DFT results

Compound; Symmetry; Case; Method; Remark; Result; experiment
Co2HfGa; P4/mmm; -; r2SCAN; -; Weiss temperature θ_W 314 K; Co2HfGa (L2_1, Fm-3m): Curie-Weiss temperature = 188 K
Cs3Na6SbAs2O12; I222; applied [010]–[001] shear of +4.5%; PBEsol; doubtful; hole effective mass (harmonic mean over directions) 2.168 mₑ; -
La2Ni4Ga3Sn; P-4m2; -; r2SCAN; -; "V_zz at the La nucleus 3.56 ×10²¹ V/m²; η_Q(La) 0.10; magnitude of C_Q(La) 17.7 MHz; La NQR frequency ν_NQR (highest line) 3.79 MHz; V_zz at the Sn nucleus -10.8 ×10²¹ V/m²; η_Q(Sn) 0.00"; -
Rb2Pd3S4; Fddd; -; r2SCAN; -; highest LO frequency of the IR-active modes 312 cm-1; -
CsSb; P212121; -; r2SCAN+rVV10 shifted to the HSE06 gap; -; "index of refraction for a-polarized light (589 nm) 3.35; refractive index n along [010] at λ = 589 nm 2.87; n_c(589 nm) 3.14"; -
Co2Ag; I4/mmm; -; PET-OMat-S (machine-learned potential); -; lowest q = 0 optical phonon frequency ν_opt (minus sign if imaginary) 110.1 cm-1; -
NaErO2; R-3m; -; r2SCAN; -; ΔE_f -3.12 eV per atom; -
Zr6ZnIn; Pm-3; -; r2SCAN; -; "C_abs/V of a small sphere in water (400–700 nm) 15 μm²/μm³; C_abs/V of a small sphere in water (700–1350 nm) 3.6 μm²/μm³"; -
La2B4O9; P-1; -; an estimate of Ce³⁺'s light (PBEsol ΔSCF and a learned potential's force constants); -; "estimated Ce³⁺ Stokes shift 0.44 eV; predicted full width at half maximum of each of the two Ce³⁺ emission sub-bands at 300 K 272 meV"; -
RbKPbF6; P-31c; -; r2SCAN; -; "Rb 4p electron count per atom (filled states) 6.0; DOS-weighted average of E − E_VBM over occupied Rb 4p states -6.14 eV; K 3p electron count per atom (filled states) 6.0; DOS-weighted average of E − E_VBM over occupied K 3p states -8.90 eV; Pb 6s electron count per atom (filled states) 0.8; DOS-weighted average of E − E_VBM over occupied Pb 6s states -5.22 eV"; -
neptunium tetrabromide (NpBr4); I4_1/amd; +2.25% biaxial strain parallel to (100), zero out-of-plane strain; PBEsol; -; "average nearest-neighbour interatomic distance 2.785 Å; minimum distance from Np to its nearest neighbors 2.770 Å; distance from Np to its farthest first-shell neighbor 3.047 Å"; -
dipotassium disulfide (KS); P6_3/mmc; NiAs-type before relaxation; PET-OMAD-S (machine-learned potential); -; atomic volume 26.4 Å³/atom; -
P-62m SrAs(10-10) on F-43m ZnTe(110); -; -; r2SCAN+rVV10; -; "work per unit area to separate the interface into two free surfaces 0.804 J/m^2; shortest nearest-neighbour distance across the interface 2.43 Å; interface dipole barrier -1.27 eV"; -
CaBi2ZrO6; R3; -; r2SCAN + spin-orbit coupling; -; "valence-band spin splitting Δ_v 30 meV; conduction band spin-splitting energy 420 meV; k-linear conduction-band spin-splitting coefficient 1.3 eV Å"; -
O1-NiO2; P-3m1; -0.75% uniaxial strain along [1-100]; rev-vdW-DF2; -; "lowest q = 0 optical phonon frequency ν_opt (minus sign if imaginary) 487.6 cm-1; average lattice thermal conductivity at 300 K 205.7 W/mK; 300 K lattice thermal conductivity (LTC) transverse to the c axis 307.0 W/mK; lattice thermal conductivity κ_L along c at 300 K 3.099 W/mK; average lattice thermal conductivity of the isotopically pure crystal at 300 K 242.5 W/mK"; -
Pd3NiZn2; P4/mmm; -; HSE06; -; total magnetic moment per atom 0.16 Bohr magnetons per atom; -